First-principles data

Within r²SCAN+D3(BJ), indium monoselenide in I4/mmm is found to have a ρ_calc of 6.548 g/cm3, a mean distance to the closest neighbouring atom of 2.642 Å, a unit-cell edge length a of 4.143 Å, a cell length c of 11.45 Å and a minimum pair distance r_min around In sites of 2.642 Å. Experiment gives InSe (phase not stated) a density of 5.55 g/cm³. BaSrOTe in Pma2 (SL with (m, n) = (2, 2)) was studied in hybrid DFT (HSE06), where its ρ_calc equals 5.151 g/cm3, its mean distance to the closest neighbouring atom equals 2.721 Å, its unit-cell edge length a equals 6.953 Å, its b lattice parameter equals 9.799 Å, its cell length c equals 6.975 Å and its average Ba nearest-neighbor distance equals 2.565 Å. WMoN4H4 in P-6m2 was studied in r²SCAN+rVV10, where its ρ_calc equals 7.05 g/cm3, its ΔE vs. competing phases equals 0 meV atom⁻¹ and its energy of cohesion equals 4.86 eV atom⁻¹. CuZr metallic glass (atomic ratio Cu:Zr = 55:45) was studied in DFT (r2SCAN) (remark: a learned potential made the glass), where its volumetric mass density equals 7.513 g/cm3, its average coordination number equals 12.067, its mean bond distance equals 2.869 Å and its E_form equals -0.057 eV atom⁻¹. Within r²SCAN+U, TlYNi2O7 in Imma is found to have a ρ_calc of 7.36 g/cm3 and a ΔE vs. competing phases of 78 meV atom⁻¹. Within r²SCAN+rVV10, Hg4Te2SeS in I-42m is found to have a ρ_calc of 7.85 g/cm3. LaY2GaO6 in Cmc21 was studied in DFT (r2SCAN), where its ρ_calc equals 5.69 g/cm3, its ΔE vs. competing phases equals 24 meV atom⁻¹ and its energy of cohesion equals 6.61 eV atom⁻¹. Within rev-vdW-DF2, Ag5Sb2 in R-3m is found to have a ρ_calc of 9.19 g/cm3 and a total density of states (TDOS) at E_F of 0.352 per eV per atom. TlGeSe3 in R-3c was studied in DFT (r2SCAN), where its ρ_calc equals 5.41 g/cm3, its ΔE vs. competing phases equals 250 meV atom⁻¹, its energy of cohesion equals 2.84 eV atom⁻¹ and its total density of states (TDOS) at E_F equals 0.44 per eV per atom. Within DFT (r2SCAN), Ir2ZrIn in I4/mmm is found to have a ρ_calc of 14.35 g/cm3, a ΔE vs. competing phases of -22 meV atom⁻¹, an energy of cohesion of 6.31 eV atom⁻¹ and a total density of states (TDOS) at E_F of 0.23 per eV per atom. HgCd4O5 in I4/m was studied in DFT (r2SCAN), where its ρ_calc equals 9.12 g/cm3, its ΔE vs. competing phases equals 46 meV atom⁻¹, its energy of cohesion equals 2.94 eV atom⁻¹ and its total density of states (TDOS) at E_F equals 0.07 per eV per atom. Within DFT (r2SCAN), Lu4FeCd3 in P4/mmm is found to have a ρ_calc of 10.21 g/cm3, a mean distance to the closest neighbouring atom of 3.041 Å, a unit-cell edge length a of 3.348 Å, a cell length c of 15.85 Å and an average of the 14 shortest interatomic distances from the Cd site of 3.354 Å. a-GeTeSe (atomic ratio Ge:Te:Se = 40:38:22) was studied in r²SCAN+rVV10 (remark: a learned potential made the glass), where its volumetric mass density equals 5.104 g/cm3, its Young modulus equals 23.246 GPa, its average coordination number equals 2.780, its mean bond distance equals 2.578 Å and its E_form equals -0.026 eV atom⁻¹. Rb7Mn2I11 in C2 was studied in r²SCAN+U+rVV10, where its ρ_calc equals 3.75 g/cm3 and its ΔE vs. competing phases equals 39 meV atom⁻¹. Within DFT (r2SCAN), L12 ScIr3 in Pm-3m is found to have a ρ_calc of 17.16 g/cm3, a ΔE vs. competing phases of 6 meV atom⁻¹, an energy of cohesion of 7.01 eV atom⁻¹ and a total density of states (TDOS) at E_F of 1.07 per eV per atom. Within DFT (r2SCAN), In2CS in I-42d is found to have a ρ_calc of 5.48 g/cm3, a ΔE vs. competing phases of 359 meV atom⁻¹ and an energy of cohesion of 3.84 eV atom⁻¹. amorphous Ge40Si8Se52 was studied in r²SCAN+rVV10 (remark: a learned potential made the glass), where its volumetric mass density equals 4.508 g/cm3, its Young modulus equals 29.149 GPa, its average coordination number equals 2.940, its mean bond distance equals 2.457 Å and its E_form equals -0.170 eV atom⁻¹. Within DFT (r2SCAN), Pb7Br2F12 in P-6 is found to have a ρ_calc of 8.21 g/cm3. Ti3AlP4 in P3m1 was studied in r²SCAN+rVV10, where its ρ_calc equals 3.69 g/cm3, its ΔE vs. competing phases equals 68 meV atom⁻¹, its energy of cohesion equals 5.20 eV atom⁻¹ and its total density of states (TDOS) at E_F equals 0.35 per eV per atom. NbS2Br2 in P-1 was studied in r²SCAN+D3(BJ), where its ρ_calc equals 4.305 g/cm3, its mean distance to the closest neighbouring atom equals 2.394 Å, its unit-cell edge length a equals 6.563 Å, its b lattice parameter equals 6.570 Å, its cell length c equals 7.263 Å and its mean first-shell distance ⟨R⟩ for the S site equals 2.011 Å. Experiment gives it a = 6.52, b = 6.58, c = 7.25 Å (on the paper's own axes). Within r²SCAN+rVV10, CrIBr2 in C2 (spins alternating (100) planes) is found to have a ρ_calc of 4.730 g/cm3 and a mean distance to the closest neighbouring atom of 2.562 Å. Within r²SCAN+rVV10, amorphous Si69Al25B6 oxide (remark: a learned potential made the glass) is found to have a volumetric mass density of 2.295 g/cm3, a Young modulus of 68.901 GPa, an average cation coordination number of 3.972, a mean bond distance of 1.640 Å and an E_form of -2.961 eV atom⁻¹. amorphous Y72Al15Hf13 oxide was studied in r²SCAN+rVV10 (remark: a learned potential made the glass), where its density d equals 5.60 g/cm3. AlB2-type niobium diboride was studied in DFT (r2SCAN), where its ρ_calc equals 6.867 g/cm3, its mean distance to the closest neighbouring atom equals 2.009 Å, its unit-cell edge length a equals 3.103 Å, its cell length c equals 3.322 Å and its average distance from Nb to its 12 nearest neighbors equals 2.443 Å. In experiments on it, the density is 6.97 g/cm³ (hexagonal) and a = 3.11, c = 3.268 Å (AlB2 type). NaBiSe2 in R-3m was studied in DFT (r2SCAN), where its ρ_calc equals 6.01 g/cm3, its ΔE vs. competing phases equals -74 meV atom⁻¹ and its energy of cohesion equals 2.96 eV atom⁻¹. In the lab, NaBiSe2 (NaCl type, disordered cations, Fm-3m) shows a density of 6.4 g/cm³ (powder, pycnometer). Within DFT (r2SCAN), Sc3TaN4 in Cmmm is found to have a ρ_calc of 7.01 g/cm3, a ΔE vs. competing phases of 35 meV atom⁻¹, an energy of cohesion of 6.90 eV atom⁻¹ and a total density of states (TDOS) at E_F of 0.21 per eV per atom. HgAuTe5 in R3m was studied in r²SCAN+rVV10, where its ρ_calc equals 8.83 g/cm3, its ΔE vs. competing phases equals 82 meV atom⁻¹, its energy of cohesion equals 2.43 eV atom⁻¹ and its total density of states (TDOS) at E_F equals 0.47 per eV per atom. Ni5PdSi3 in Amm2 was studied in DFT (r2SCAN), where its ρ_calc equals 7.830 g/cm3, its mean distance to the closest neighbouring atom equals 2.305 Å, its unit-cell edge length a equals 2.903 Å, its b lattice parameter equals 11.02 Å, its cell length c equals 6.419 Å and its average distance from Pd to its 4 nearest neighbors equals 2.381 Å. Within DFT-PBEsol, CoIrAl2 in P4/mmm (4 + 4 superlattice) is found to have a ρ_calc of 10.24 g/cm3, a mean distance to the closest neighbouring atom of 2.509 Å, a unit-cell edge length a of 2.922 Å, a cell length c of 23.18 Å, an average distance from Co to its 8 nearest neighbors of 2.476 Å and an average distance from Ir to its 8 nearest neighbors of 2.573 Å. NiAs2O6 in P42/mnm was studied in r²SCAN+U, where its ρ_calc equals 5.99 g/cm3 and its ΔE vs. competing phases equals 79 meV atom⁻¹. AgPt2Se2S2 in P2/m was studied in r²SCAN+rVV10, where its ρ_calc equals 8.44 g/cm3, its ΔE vs. competing phases equals 3 meV atom⁻¹ and its energy of cohesion equals 4.24 eV atom⁻¹. AuS2Br in C2221 was studied in vdW-DF3-opt2, where its ρ_calc equals 5.45 g/cm3 and its ΔE vs. competing phases equals 14 meV atom⁻¹.